Simulation summary

1. Tl$_2$Ac$_2$HfS$_6$ (#12): r2SCAN+rVV10 enthalpy of formation -1.70 eV atom⁻¹
2. β-tellurium trioxide, +3% axial strain in the [0001] direction: HSE06 calculated lowest direct bandgap 2.676 eV
3. TaPt2Al5 (I4/mmm): HSE06 minimum optical phonon frequency ω$_{min}$ at the Γ point (imaginary modes negative) 92.70 1/cm
4. Ca2Ru4Ge2AsP (Amm2): r²SCAN cell volume per atom 17.5 Å^3/atom
5. LiCa$_2$IrO$_6$ (#14): HSE06 calculated bandgap 0.77 eV
6. Ni$_3$Ga$_2$Ge (#164): r²SCAN shear elastic modulus 39 GPa, Young's modulus 108 GPa
7. tellurium dioxide (TeO$_2$) (#43): PBEsol (remark: doubtful: it relaxed to a cell whose proportions differ from the given one's by over 8%) minimum optical phonon frequency ω$_{min}$ at the Γ point (imaginary modes negative) 138.8 1/cm, ε$_∞$ (isotropic average) 5.063, isotropically averaged refractive index n(λ → ∞) 2.250; vs expt.: TeO2 (alpha, tetragonal paratellurite, P41212): electronic permittivity 5.38 (single crystal, along c, 300 K, FT-IR reflectance); TeO2 (phase not stated): refractive index 2.35 (visible)
8. CuIn$_2$PS$_2$ (#119), Mg atom occupying a Cu lattice site (Mg$_{Cu}$), at the chemical potential limit most favorable to the defect: r2SCAN with HSE06 band edges E$_f$(q = +1, E$_F$ = E$_{VBM}$) -0.60 eV, E$_f$(q = 0, E$_F$ = E$_{VBM}$) 0.36 eV
9. Ti$_5$S$_8$ (#12): r²SCAN (remark: without LO-TO splitting) highest phonon wavenumber at q = 0 (without LO–TO splitting) 404 1/cm
10. C$_4$H$_6$N$_{11}$NaO$_2$ (#15): r2SCAN+rVV10 shifted to the HSE06 gap index of refraction at 589 nm for light polarized 30° from the c-axis 1.46, refractive index for 589 nm light polarised parallel to the b-axis 1.82, RI at 589 nm (vibration direction 46° from a) 1.98
11. Y$_2$MgCu$_2$ (#127): r²SCAN phonon energy ħω below which 50% of the resistivity ρ(77 K) arises 11 meV
12. Cs2AlTe3O12 (R-3m): r²SCAN N_3p(E$_F$) of Al in states/(eV·Al atom) 0.011, N_5s(E$_F$) of Te in states/(eV·Te atom) 0.001, N_5p(E$_F$) of Te in states/(eV·Te atom) 0.011, N_2p(E$_F$) of O in states/(eV·O atom) 0.43
13. Mg$_3$Cu$_2$In (#123), in the Mg$_3$Pd$_2$In lattice: PBEsol ρ$_0$ × λ (∥ c) 11.14 10⁻¹⁶ Ω m²
14. Zr$_2$CoGa (010) surface (#11), 7.5-Å-thick slab: PET-OMat-S (machine-learned potential) surface energy 1.67 J/m^2
15. Mg3ZnO4 (Cm), interstitial H, in the growth that favours it most: r2SCAN with HSE06 band edges E$_f$(q = +1, E$_F$ = E$_{VBM}$) -1.15 eV, E$_f$(q = -1, E$_F$ = E$_{VBM}$) 6.30 eV
16. Sc$_2$YAlO$_6$ (#148): PBEsol (remark: doubtful) hole effective mass (harmonic mean over directions) 1.445 m_0